1. TaMoO4 (tantalum molybdenum oxide) (space group I41md): r2SCAN+U (remark: without LO-TO splitting) highest Γ-point phonon frequency 836 cm-1
2. Ti-V compound TiV (space group Imma): PET-OMat-S (machine-learned potential) (remark: without LO-TO splitting) highest Γ-point phonon frequency 275 cm-1
3. AgSnF6 (silver tin fluoride) (space group P-1): PBEsol+U (remark: without LO-TO splitting) highest Γ-point phonon frequency 582 cm-1
4. MgHgZn3S5 (space group R3m), on the lattice of CdHgZn3S5: DFT (PBEsol) (remark: without LO-TO splitting) highest Γ-point phonon frequency 376 cm-1
5. Ti2Ge3C5 (space group P3m1): DFT (PBEsol) (remark: without LO-TO splitting) highest Γ-point phonon frequency 741 cm-1
6. CaGeSeO6 (space group P312): DFT (r2SCAN) (remark: without LO-TO splitting) highest Γ-point phonon frequency 740 cm-1
7. LaSO4Cl (space group P21/c): DFT (r2SCAN) (remark: without LO-TO splitting) highest Γ-point phonon frequency 1203 cm-1
8. CuO (space group P42/mmc): LDA+U (remark: without LO-TO splitting) highest Γ-point phonon frequency 555 cm-1 [expt.: CuO (monoclinic tenorite, C2/c): highest zone-centre phonon 633.5 cm⁻¹ (powder, in situ Raman)]
9. ordered Al0.25Ga0.75P (space group P3m1), [0001], [1-100] shear strain component = +1.8%: DFT (PBEsol) (remark: without LO-TO splitting) highest Γ-point phonon frequency 443 cm-1
10. Hg2GeSiBi4 (space group I-4): PET-OMAD-S (machine-learned potential) (remark: without LO-TO splitting) highest Γ-point phonon frequency 272 cm-1
11. LaYMo2N6 (lanthanum yttrium molybdenum nitride) (space group Pm), +2.4% axial strain along [001] at fixed cross-section: DFT (PBEsol) (remark: without LO-TO splitting) highest Γ-point phonon frequency 922 cm-1
12. hR24-WB3 (space group R-3m): DFT (PBEsol) (remark: without LO-TO splitting) highest Γ-point phonon frequency 980 cm-1
13. ordered In0.5Al0.5N (space group R-3m), at a pressure of 6 GPa: DFT (PBEsol) (remark: without LO-TO splitting) highest Γ-point phonon frequency 631 cm-1
14. AgCuPtF6 (silver copper platinum fluoride) (space group P42nm): DFT (r2SCAN) (remark: has imaginary modes; without LO-TO splitting) highest Γ-point phonon frequency 517 cm-1
15. CdHgZn2Se4 (space group Cm), -2% uniaxial strain along [100]: DFT (PBEsol) (remark: without LO-TO splitting) highest Γ-point phonon frequency 210 cm-1
16. Sr-Ga compound SrGa5 (space group P6/mmm): DFT (PBEsol) (remark: without LO-TO splitting) highest Γ-point phonon frequency 182 cm-1
17. PtS (platinum sulfide) (space group P42/mmc): DFT (PBEsol) (remark: without LO-TO splitting) highest Γ-point phonon frequency 474 cm-1
18. Cd6ZrO8 (cadmium zirconium oxide) (space group Fm-3m): r2SCAN+D3(BJ) (remark: without LO-TO splitting) highest Γ-point phonon frequency 592 cm-1
19. SrLa3Zn2 (space group P4/mmm): PET-OMAD-S (machine-learned potential) (remark: without LO-TO splitting) highest Γ-point phonon frequency 132 cm-1
20. InScSe2 (space group P4/mmm): PET-OMat-S (machine-learned potential) (remark: without LO-TO splitting) highest Γ-point phonon frequency 151 cm-1
21. MgZnZrO4 (magnesium zinc zirconium oxide) (space group Imma): DFT (r2SCAN) (remark: without LO-TO splitting) highest Γ-point phonon frequency 672 cm-1
22. SrPdSb (strontium palladium antimonide) (space group P-6m2), +3% uniaxial deformation along [1-100]: DFT (r2SCAN) (remark: without LO-TO splitting) highest Γ-point phonon frequency 185 cm-1
23. Cs2AgNbSe4 (cesium silver niobium selenide) (space group Fddd): r2SCAN+rVV10 (remark: without LO-TO splitting) highest Γ-point phonon frequency 320 cm-1
24. Mg4SSe2Te (space group P-4m2): DFT (PBEsol) (remark: without LO-TO splitting) highest Γ-point phonon frequency 334 cm-1
25. Ta-Pb compound Ta5Pb (space group Cmmm): PET-OMAD-S (machine-learned potential) (remark: without LO-TO splitting) highest Γ-point phonon frequency 186 cm-1
26. Zn6TiO8 (space group Fm-3m), -1.5% uniaxial strain along [111]: DFT (PBEsol) (remark: without LO-TO splitting) highest Γ-point phonon frequency 612 cm-1
27. TiAu4 (space group I4/m), +0.8% biaxial strain in the (110) plane: DFT (PBEsol) (remark: without LO-TO splitting) highest Γ-point phonon frequency 204 cm-1
28. Zn2InP2 (zinc indium phosphide) (space group I4/mmm): DFT-LDA (remark: without LO-TO splitting) highest Γ-point phonon frequency 281 cm-1
29. YSeI (space group Pmmn), -2% biaxial strain parallel to (001): rVV10 (remark: without LO-TO splitting) highest Γ-point phonon frequency 217 cm-1
30. Ta-In compound Ta3In (space group P4/mmm): PET-OMAD-S (machine-learned potential) (remark: without LO-TO splitting) highest Γ-point phonon frequency 187 cm-1
31. SrBa2NAs (space group P4/mmm): DFT-LDA (remark: without LO-TO splitting) highest Γ-point phonon frequency 202 cm-1
32. RuPtP (space group F-43m): PET-OMAD-S (machine-learned potential) (remark: without LO-TO splitting) highest Γ-point phonon frequency 326 cm-1